With HSE06, we obtain for N1 Sc4 Ti2 (space group I4/mmm, No. 139) a theoretical bandgap of 0.00 eV.
With r²SCAN+U, we obtain for O14 Ti11 (space group P1̄, No. 2) a theoretical bandgap of 0.52 eV.
Experimentally, La4 O12 Ti3 (R-3) has a band gap of 3.95 eV (powder, diffuse reflectance onset). Calculations on La4 O12 Ti3 (space group P3̄, No. 147) with HSE06 yield a theoretical bandgap of 4.50 eV.
With HSE06, we obtain for Gd1 Na1 Ni1 O6 W1 (space group P2₁, No. 4) a theoretical bandgap of 4.49 eV.
Calculations on Cr1 La2 N3 (space group Immm, No. 71) with HSE06 yield a theoretical bandgap of 0.00 eV.
With r2SCAN, we obtain for Ba2CeYO6 (space group P21/c) a theoretical bandgap of 0.00 eV.
With r2SCAN, we obtain for Ga1 La3 Si3 (space group Imm2, No. 44) a theoretical bandgap of 0.00 eV.
With HSE06, we obtain for Hf8 Sn1(100) (space group I4/mmm, No. 139) (18.9 Å film) a theoretical bandgap of 0.00 eV.
With HSE06, we obtain for Cs3Rb3AlF8 (space group R-3m) a theoretical bandgap of 0.00 eV.
With evGW@r²SCAN, we obtain for As2 Cs2 Si1 (space group Ibam, No. 72) a theoretical bandgap of 2.44 eV.
With HSE12, we obtain for La1 Na1 O4 V1 (space group P4/nmm, No. 129) (-2.25% uniaxial strain along [001]) (remark: not the ground state) a theoretical bandgap of 3.28 eV.
With HSE06, we obtain for InBi (indium monobismuthide) (space group F4̄3m, No. 216) a theoretical bandgap of 0.00 eV.
With HSE06, we obtain for SrLaFe2O6 (space group R32) a theoretical bandgap of 0.00 eV.
With r2SCAN, we obtain for GdOF (space group P4/nmm) a theoretical bandgap of 4.71 eV.
With LDA, we obtain for Ni1 V4 (space group C2/m, No. 12) (-3% biaxial strain in the (001) plane) a theoretical bandgap of 0.00 eV.
With HSE06, we obtain for AcAg2BSe2S2 (space group C2) a theoretical bandgap of 1.31 eV.